Calculated properties

Pd5ZnP [P4/mmm]
functional: G0W0@r²SCAN
hot-electron lifetime at 2 eV (G0W0): 12.8 fs
single-shot GW inelastic MFP of excited electrons at 2 eV: 8.8 nm
single-shot GW inelastic MFP of excited electrons at 5 eV: 2.4 nm
G0W0 hole lifetime at 2 eV: 5.3 fs
hole λ_inel (2 eV, G₀W₀): 1.23 nm

Ti3Ta2Mo3 [Immm]
functional: r2SCAN
unscreened free-electron (Drude) plasma energy: 5.52 eV
minimum Drude plasma frequency over polarization directions: 5.13 eV
energy of the lowest plasmon mode: 11.31 eV
localised surface plasmon Q factor (−ε1/ε2) for 633 nm light: 0.08
solar-weighted absorptance of an optically thick sample: 34 %
T_lum (film thickness 10 nm): 19 %

CaY2Pt [Cmcm]
functional: r2SCAN
Ca magnetic moment: 0.07 μ_B
Y magnetic moment: 0.14 μ_B
Pt magnetic moment: 0.05 μ_B

orthorhombic HfCs2I3Cl3 [No. 42]
functional: GW (G0W0@HSE06)
theoretical bandgap: 4.82 eV

film of Pm-3m HoHg(111) on P63/mmc Ti2InN(0001)
functional: r²SCAN+rVV10
work of separation (WoS): 2.98 J/m2
shortest interatomic distance across the interface: 2.83 angstrom
work function of HoHg minus that of Ti2InN: -1.10 eV

rhombohedral PSeBr [No. 160]
functional: DD-r²SCANH
theoretical bandgap: 1.25 eV

rhombohedral trinickel diselenide
functional: r2SCAN
volume per atom: 14.8 Å^3/atom
experiment: volume = 15.21 Å³/atom (diffraction)

hexagonal Ru2YBa3O9 [No. 194]
functional: r2SCAN
magnetic moment: 0.00 Bohr magnetons per atom

tetragonal Cd2RhMg3 [No. 123]
functional: LDA
lowest zone-center optical phonon frequency (negative if imaginary): 73.02 1/cm

monoclinic Mn3Co3Cu2O16 [No. 8]
functional: r²SCAN+U
E_form: -1.04 eV atom⁻¹

monoclinic GaInScYN4 [No. 6]
functional: r²SCAN+D3(BJ)
E_form: -1.00 eV atom⁻¹

film of Immm Nb3B4(011) on P-3m1 SrZn2As2(0001)
functional: r²SCAN+rVV10
shortest interatomic distance across the interface: 2.57 angstrom
interface dipole Δ: 0.14 eV

BaSiO3 [P212121], at 300 K
functional: r2SCAN
90% quantile of the κL-weighted phonon frequency distribution: 633 1/cm

hexagonal HfCuO3 [No. 186]
functional: r²SCAN+U
D_calc: 8.37 g/cm³
formation energy ΔEcp relative to the most competing phases: 186 meV/atom

rhombohedral ScAlB2O6 [No. 148]
functional: r2SCAN
wavenumber ν̃ of the most intense IR line: 1240 1/cm
intensity of the strongest IR band: 4899 km/mol
combined IR intensity of all vibrational modes: 9930 km/mol
largest ωLO among the polar modes: 1415 1/cm

AgPdO2 [P2/m]
functional: r2SCAN
electron DOS effective mass: 2.0 mₑ
conduction-band effective DOS at 300 K: 7.2e+19 cm⁻³
energy separation to the next conduction band: 0.88 eV
valence-band hole effective mass: 1.4 mₑ
density of states effective mass of holes: 2.1 mₑ
effective valence band density of states (300 K): 7.6e+19 cm⁻³

triclinic Gd3NCl6 [No. 2], calculated at 300 K
functional: r2SCAN
lattice thermal conductivity κL in the a direction: 0.67 W/mK
lattice thermal conductivity along the b axis: 0.65 W/mK
c-axis lattice thermal conductivity: 0.57 W/mK

Al0.5Ga0.5Sb/GaSb heterostructure on GaSb(110)
functional: HSE06 + SOC
conduction band offset Ec(GaSb) − Ec(Al0.5Ga0.5Sb): -0.352 eV
valence band offset Ev(Al0.5Ga0.5Sb) − Ev(GaSb): -0.207 eV
theoretical energy gap of Al0.5Ga0.5Sb: 1.152 eV
theoretical energy gap of GaSb: 0.593 eV

triclinic BaAl2P4O14 [No. 2], Cl_O defect, site multiplicity 2, Wyckoff letter i, coordinates 0.07, 0.68, 0.26
functional: HSE06
(+1/-1) transition level above the valence band: 4.14 eV
(+1/-1) transition level below the conduction band: 3.33 eV

tetragonal ZnPt2Mg [No. 139]
functional: r2SCAN
Zn quadrupolar coupling constant CQ (absolute value): 6.51 MHz
max. NQR freq. (Zn): 1.95 MHz

orthorhombic Ag12SrBa2 [No. 69]
functional: PBEsol
DOS within ~0.4 eV of EF: 0.346 states/eV per atom
alloy formation enthalpy from the I4/mmm parent compounds SrAg4 and BaAg4: 3.836 meV/atom

TiRh [P4/mmm]
functional: OFR2
E_form: -0.75 eV atom⁻¹
experiment: TiRh (phase not stated): formation enthalpy = -143 kJ/mol (calorimetry at 1400 K, high-temperature mixing calorimetry)

orthorhombic Bi2Ba3O [No. 63]
functional: r²SCAN+rVV10
CIE 1976 lightness: 58
CIE 1976 a* coordinate: 5
CIE 1976 b* coordinate: -3
chroma (C*ab): 6

amorphous Si80Zn12P8 oxide
functional: r²SCAN+rVV10
remark: a learned potential made the glass; the cells have voids
Cahill-Watson-Pohl minimum thermal conductivity at T = 300 K: 0.91 W/mK
Cahill-Pohl minimum thermal conductivity at high temperature: 1.0 W/mK
longitudinal sound velocity: 5.09 km s⁻¹
transverse sound speed cT: 3.00 km s⁻¹